DFT results

tetragonal HfCoPdIn [P42/mmc, no. 131] / PBEsol+DMFT / Sommerfeld coefficient 15.592 mJ/(mol K²)
Li3CoC4 [Immm] / PBEsol+DMFT / Sommerfeld coefficient 6.592 mJ/(mol K²)
triclinic IrMoO5 [P-1, no. 2] / PET-OMat, harmonic, on a structure that the potential relaxed and DFT didn't / ω_upper/ω_lower of the lowest phonon gap (MLIP, 1 if none) 1.02 / E_ZP (ML potential) 72.8 meV atom⁻¹ / vibrational entropy at 298 K from a machine-learning potential 125.3 J/(mol K)
tetragonal calcium sulfate (CaSO4) [I-42m, no. 121] / r2SCAN+rVV10, harmonic / first phonon band gap edge ratio from r2SCAN (upper/lower, 1 when there is no gap) 1.23 / r2SCAN zero-point vibrational energy 91.6 meV atom⁻¹ / lattice vibrational entropy at T = 298 K calculated with vdW-corrected r2SCAN 103.8 J/(mol K) [experiment: CaSO4 (anhydrite (insoluble), Cmcm): standard entropy = 106.69 J/(mol K)]
trigonal boron monosulfide (BS) [P-3m1, no. 164] / r2SCAN+rVV10, harmonic / first phonon band gap edge ratio from r2SCAN (upper/lower, 1 when there is no gap) 1.3 / r2SCAN zero-point vibrational energy 93.5 meV atom⁻¹ / entropy of lattice vibrations at 298 K at the r2SCAN level 24.2 J/(mol K)
rhombohedral ordered Ba0.75Sr0.25Si2 [R32, no. 155] / r²SCAN / average linear thermal expansion coefficient at room temperature 11.36 ppm/°C / Gruneisen gamma at room temperature 1.318 / constant-pressure heat capacity at room temperature 69.30 J/(mol K) / entropy S at T = 298.15 K 94.50 J/(mol K)
monoclinic Mo6FeRh3N2 [P21, no. 4] / r²SCAN / formation energy relative to the convex hull 12 meV atom⁻¹ / atomization energy per atom 5.64 eV per atom / electronic density of states at the Fermi level N(E_F) 0.75 per eV per atom / unenhanced Sommerfeld coefficient γ 21.2 mJ/(mol K²) / crystal density 10.35 g/cm³
tetragonal Y2FePdC [P4/mmm, no. 123] / r²SCAN / formation energy relative to the convex hull 40 meV atom⁻¹ / atomization energy per atom 5.44 eV per atom / electronic density of states at the Fermi level N(E_F) 0.58 per eV per atom / unenhanced Sommerfeld coefficient γ 6.85 mJ/(mol K²) / crystal density 6.44 g/cm³
Heusler LuNi2Sn / PBEsol+DMFT / Sommerfeld coefficient 7.560 mJ/(mol K²)
monoclinic Sr2BiInO6 [P21/c, no. 14] / r²SCAN / C_V at 50 K 43 J/(mol K) / C_V at 100 K 106 J/(mol K) / C_V at 200 K 177 J/(mol K) / C_V at 298 K 208 J/(mol K) / C_V at 600 K 237 J/(mol K) / C_V at 1000 K 245 J/(mol K)
tetragonal ZrPd6Pt [P4/mmm, no. 123] / r²SCAN / formation energy relative to the convex hull 61 meV atom⁻¹ / atomization energy per atom 4.95 eV per atom / electronic density of states at the Fermi level N(E_F) 0.79 per eV per atom / unenhanced Sommerfeld coefficient γ 14.80 mJ/(mol K²) / crystal density 12.37 g/cm³ / formation energy per atom including spin-orbit coupling -0.455 eV per atom
La6Ag2Au [P-3m1] / r²SCAN / formation energy relative to the convex hull 65 meV atom⁻¹ / atomization energy per atom 3.90 eV per atom / electronic density of states at the Fermi level N(E_F) 0.92 per eV per atom / unenhanced Sommerfeld coefficient γ 19.62 mJ/(mol K²) / crystal density 7.55 g/cm³ / formation energy per atom including spin-orbit coupling -0.269 eV per atom
hexagonal YPt2Al [P63/mmc, no. 194] / r²SCAN / formation energy relative to the convex hull 18 meV atom⁻¹ / atomization energy per atom 6.03 eV per atom / electronic density of states at the Fermi level N(E_F) 0.49 per eV per atom / unenhanced Sommerfeld coefficient γ 4.56 mJ/(mol K²) / crystal density 11.27 g/cm³ / formation energy per atom including spin-orbit coupling -1.234 eV per atom
cubic Co4MnSe8 [F-43m, no. 216] / r²SCAN / vibrational entropy S_vib at T = 50 K 36 J/(mol K) / vibrational entropy S_vib at T = 100 K 129 J/(mol K) / vibrational entropy S_vib at T = 200 K 296 J/(mol K) / vibrational entropy S_vib at T = 298 K 413 J/(mol K) / vibrational entropy S_vib at T = 600 K 632 J/(mol K) / vibrational entropy S_vib at T = 1000 K 796 J/(mol K)
orthorhombic LaAu3 [Pmmn, no. 59] / r²SCAN / formation energy relative to the convex hull 36 meV atom⁻¹ / atomization energy per atom 4.29 eV per atom / electronic density of states at the Fermi level N(E_F) 0.28 per eV per atom / unenhanced Sommerfeld coefficient γ 2.64 mJ/(mol K²) / crystal density 13.45 g/cm³ / formation energy per atom including spin-orbit coupling -0.724 eV per atom
tetragonal WFe3Pt12 [P4/mmm, no. 123] / r²SCAN / formation energy relative to the convex hull 17 meV atom⁻¹ / atomization energy per atom 5.91 eV per atom / electronic density of states at the Fermi level N(E_F) 0.63 per eV per atom / unenhanced Sommerfeld coefficient γ 23.8 mJ/(mol K²) / crystal density 18.83 g/cm³ / formation energy per atom including spin-orbit coupling -0.263 eV per atom
tetragonal ordered TaW0.8Mo0.2 [P4/mmm, no. 123] / r²SCAN / formation energy relative to the convex hull 10 meV atom⁻¹ / atomization energy per atom 7.85 eV per atom / electronic density of states at the Fermi level N(E_F) 0.74 per eV per atom / unenhanced Sommerfeld coefficient γ 3.52 mJ/(mol K²) / crystal density 17.19 g/cm³ / formation energy per atom including spin-orbit coupling -0.118 eV per atom
orthorhombic ruthenium disulfide (RuS2) [Pnnm, no. 58] / r²SCAN / vibrational entropy S_vib at T = 50 K 1.5 J/(mol K) / vibrational entropy S_vib at T = 100 K 9.9 J/(mol K) / vibrational entropy S_vib at T = 200 K 35.7 J/(mol K) / vibrational entropy S_vib at T = 298 K 58.5 J/(mol K) / vibrational entropy S_vib at T = 600 K 105.9 J/(mol K) / vibrational entropy S_vib at T = 1000 K 143.1 J/(mol K) [experiment: RuS2 (Pa-3): standard entropy = 56.04 J/(mol K) (powder, 298.15 K, adiabatic calorimetry)]
orthorhombic CaPt5Sn2 [Immm, no. 71] / r²SCAN / formation energy relative to the convex hull 161 meV atom⁻¹ / atomization energy per atom 5.18 eV per atom / electronic density of states at the Fermi level N(E_F) 0.35 per eV per atom / unenhanced Sommerfeld coefficient γ 6.64 mJ/(mol K²) / crystal density 13.47 g/cm³ / formation energy per atom including spin-orbit coupling -0.514 eV per atom
hexagonal Fe2Ga2S5 [P63/mmc, no. 194] / r2SCAN+rVV10 / formation energy relative to the convex hull 41 meV atom⁻¹ / atomization energy per atom 4.14 eV per atom / electronic density of states at the Fermi level N(E_F) 0.56 per eV per atom / unenhanced Sommerfeld coefficient γ 11.88 mJ/(mol K²) / crystal density 4.03 g/cm³
UNi4P2 [P42/mnm] / r²SCAN / formation energy relative to the convex hull 0.0 meV atom⁻¹ / atomization energy per atom 5.14 eV per atom / electronic density of states at the Fermi level N(E_F) 0.73 per eV per atom / unenhanced Sommerfeld coefficient γ 12.11 mJ/(mol K²) / crystal density 9.87 g/cm³ / formation energy per atom including spin-orbit coupling -0.744 eV per atom
rhombohedral Y2CrIr3 [R-3m, no. 166] / r²SCAN / formation energy relative to the convex hull 0.0 meV atom⁻¹ / atomization energy per atom 6.26 eV per atom / electronic density of states at the Fermi level N(E_F) 0.63 per eV per atom / unenhanced Sommerfeld coefficient γ 8.88 mJ/(mol K²) / crystal density 12.61 g/cm³ / formation energy per atom including spin-orbit coupling -0.743 eV per atom
TaNbP2 [Pc] / PBEsol+DMFT / Sommerfeld coefficient 0.288 mJ/(mol K²)
La2Rh3Au [R-3m], on the lattice of La2Rh3Ni / PBEsol+DMFT / Sommerfeld coefficient 10.044 mJ/(mol K²)
IrBiP [P21/c] / r²SCAN / vibrational entropy S_vib at T = 50 K 9.3 J/(mol K) / vibrational entropy S_vib at T = 100 K 31.2 J/(mol K) / vibrational entropy S_vib at T = 200 K 67.8 J/(mol K) / vibrational entropy S_vib at T = 298 K 93.6 J/(mol K) / vibrational entropy S_vib at T = 600 K 143.4 J/(mol K) / vibrational entropy S_vib at T = 1000 K 180.9 J/(mol K)
γ-titanium aluminide (TiAl) / r²SCAN / vibrational entropy S_vib at T = 50 K 1.4 J/(mol K) / vibrational entropy S_vib at T = 100 K 9.4 J/(mol K) / vibrational entropy S_vib at T = 200 K 30.2 J/(mol K) / vibrational entropy S_vib at T = 298 K 46.8 J/(mol K) / vibrational entropy S_vib at T = 600 K 79.4 J/(mol K) / vibrational entropy S_vib at T = 1000 K 104.4 J/(mol K) [experiment: TiAl (δ): standard entropy = 52.3 J/(mol K) (298 K)]
amorphous Al72Si22Ba6 oxide / r2SCAN+rVV10 (remark: a learned potential made the glass) / S_vib at room temperature 1.72 k_B per atom / zero-point energy per atom 92.4 meV atom⁻¹
rhombohedral RbEuO2 [R-3m, no. 166] / r²SCAN / vibrational entropy S_vib at T = 50 K 13.6 J/(mol K) / vibrational entropy S_vib at T = 100 K 40.4 J/(mol K) / vibrational entropy S_vib at T = 200 K 87.2 J/(mol K) / vibrational entropy S_vib at T = 298 K 121.2 J/(mol K) / vibrational entropy S_vib at T = 600 K 187.2 J/(mol K) / vibrational entropy S_vib at T = 1000 K 237.2 J/(mol K)
orthorhombic La2Au4Zn5 [Fmmm, no. 69] / r²SCAN / formation energy relative to the convex hull 11 meV atom⁻¹ / atomization energy per atom 3.20 eV per atom / electronic density of states at the Fermi level N(E_F) 0.40 per eV per atom / unenhanced Sommerfeld coefficient γ 10.4 mJ/(mol K²) / crystal density 10.45 g/cm³ / formation energy per atom including spin-orbit coupling -0.586 eV per atom
orthorhombic MgCu5Al7 [Imm2, no. 44] / r²SCAN / formation energy relative to the convex hull 41 meV atom⁻¹ / atomization energy per atom 3.75 eV per atom / electronic density of states at the Fermi level N(E_F) 0.25 per eV per atom / unenhanced Sommerfeld coefficient γ 7.8 mJ/(mol K²) / crystal density 4.74 g/cm³
cubic YNbRu2 [Fm-3m, no. 225] / r²SCAN / formation energy relative to the convex hull 68 meV atom⁻¹ / atomization energy per atom 6.09 eV per atom / electronic density of states at the Fermi level N(E_F) 0.17 per eV per atom / unenhanced Sommerfeld coefficient γ 1.60 mJ/(mol K²) / crystal density 9.19 g/cm³
orthorhombic NiAuF [Cmc21, no. 36] / r²SCAN / formation energy relative to the convex hull 277 meV atom⁻¹ / atomization energy per atom 3.84 eV per atom / electronic density of states at the Fermi level N(E_F) 0.31 per eV per atom / unenhanced Sommerfeld coefficient γ 2.22 mJ/(mol K²) / crystal density 10.33 g/cm³ / formation energy per atom including spin-orbit coupling -0.852 eV per atom